r2SCAN with spin–orbit coupling run on pre-perovskite PbTiO3 [I4/m], holes in the valence band finished: S at carrier concentration 1e+18 cm⁻³ and T = 300 K = 534 uV/K, S at carrier concentration 1e+19 cm⁻³ and T = 300 K = 338 uV/K, S at carrier concentration 1e+20 cm⁻³ and T = 300 K = 167 uV/K, S at carrier concentration 1e+21 cm⁻³ and T = 300 K = 104 uV/K
r²SCAN run on MgPtCuZn [F-43m] finished: ε2 at 3 eV excluding the intraband (Drude) term = 8.0, ε2 at 5 eV excluding the intraband (Drude) term = 4.5
r2SCAN+rVV10 run on CuAu-type NbIr(110) on cubic PtP2(100) (remark: this method failed a lab check: work of separation) finished: work per unit area to separate the interface into two free surfaces = 4.19 J m⁻²
DD-RSH-CAM+SOC run on hexagonal RuN3O3Cl [P63mc] finished: calculated smallest valence-to-conduction band gap at the same k-point = 4.014 eV
r2SCAN+rVV10 run on rhombohedral Y8RhGe3Te4 [R-3m] finished: Fermi-level density of states g(EF) in the presence of SOC = 0.44 per eV per atom
HSE run on stannite Cu2ZnSnSe4 finished: calculated energy gap = 0.61 eV; vs experiment: Cu2ZnSnSe4 (tetragonal (kesterite or stannite), I-4): band gap 0.93 eV (300 K, spectroscopic ellipsometry)
r2SCAN and r2SCAN+rVV10 run on orthorhombic Au2O(SeO3)2 [Pba2] finished: maximum Pockels coefficient r_max = 1.57 pm/V, maximum n³r = 15.3 pm/V, largest n³r divided by the dielectric constant along the field = 2.86 pm/V
r2SCAN+rVV10 run on triclinic C14H13N3O8 [P-1] finished: energy spacing of the two uppermost valence bands = 0.07 eV